First-principles data

We ran rev-vdW-DF2 on ordered Sn0.75Ge0.25S2 [P1, #1] and found that its formation energy from the elements is -0.32 eV atom⁻¹. We ran HSE on manganese(II) oxide (MnO) [P4_2/mnm, #136] and found that its magnetic moment per atom is 0.00 Bohr magnetons per atom. When LiYPtSn [F-43m, #216] is calculated with r²SCAN, the NN Li–Sn separation is 2.90 Å, the NN Li–Y separation is 2.90 Å and the NN Y–Pt separation is 2.90 Å. We ran r2SCAN+rVV10 on cubic Yb (111) with a hexagonal Hf2S (0001) overlayer and found that its work per unit area to separate the interface into two free surfaces is 3.18 J/m² and its minimum distance across the interface d_min is 2.60 Å. We ran r²SCAN on Y5CuZn4 [P4/mmm, #123] and found that its plasma frequency ωp is 3.78 eV, its root mean square (RMS) electron velocity on the Fermi surface is 3.74 ×10⁵ m/s, its product of resistivity and mean free path is 13.9 ×10⁻¹⁶ Ω m², its minimum plasma energy ħω_p is 3.41 eV, its ωp,max is 3.96 eV and its figure of merit ρλ along the optimal transport axis is 12.9 ×10⁻¹⁶ Ω m². We ran r2SCAN+rVV10 on Au3F8 [P2_1/c, #14] and found that its stabilisation energy of spiral magnetic order with respect to the lowest-energy collinear order is 0.0 meV per magnetic atom, its deviation from collinearity of the nearest mutually rotated spins in the spin spiral is 0.00 deg and its spin-spiral twist rate q is 0 ° per nm. We ran Boltzmann equation in r2SCAN on CuIn2AsTe2 [I-4m2, #119] and found that its off-diagonal fraction κOD/κL at 300 K (BTE, r2SCAN) is 0.78 % and its mean phonon Γ/ω at 300 K (r2SCAN BTE) is 1.26 %. We ran r2SCAN+rVV10 on Rh (001) deposited on Mg2SiO4 (100) and found that its vertical distance across the interface is 2.10 Å. When Sr2LaAu3 [Cmmm, #65] is calculated with r²SCAN, the compression modulus is 49 GPa. When ZrTi2Te6 [P-31m] is calculated with r2SCAN+rVV10, the Fermi-level density of states g(EF) in the presence of SOC is 0.39 per eV per atom. When Hg3Te2I2 [C2/c, #15] is calculated with r2SCAN+rVV10, the hole effective mass at 16° from the normal to the ab plane is 1.9 m_0, the hole effective mass mh* at 16° from [100] is 2.8 m_0 and the hole eff. mass (b direction) is 3.0 m_0. We ran r2SCAN+rVV10 shifted to the HSE06 gap on TlCu2BrCl2 [P2_1/m, #11] and found that its static refractive index n(0) is 2.09, its electronic dielectric constant is 4.38, its refractive index at a wavelength of 589 nm is 2.16, its Δn (long-wavelength limit) is 0.044, its birefringence at 589 nm is 0.052 and its Abbe number Vd is 20. When Cs3La2DyTe6 [C2/m, #12] is calculated with r2SCAN+rVV10, the formation energy from the elements is -1.72 eV atom⁻¹. We ran SevenNet-l3i5 (machine-learned potential) on HfZrNb4Mo2B8 [P2/m, #10] and found that its compression modulus is 223 GPa. When orthorhombic cesium lead bromide [Pnma, #62] (-0.8% uniaxial strain along [010]) is calculated with r²SCAN, the cell volume per atom is 38.4 A^3/atom. Measurements on unstrained CsPbBr3 (Pnma) find a volume of 39.83 Å³/atom (diffraction). We ran GGA-PBEsol on ruthenium monosilicide (RuSi) [C2/m, #12] and found that its calculated density is 7.373 g/cm³, its average nearest-neighbour interatomic distance is 2.357 Å, its cell parameter a is 7.028 Å, its b-axis length is 4.080 Å, its c-axis length is 4.680 Å and its ∠(a, c) of the conventional cell is 119.9 deg. In experiments on RuSi (FeSi type, P213), the density is 8.25 g/cm³.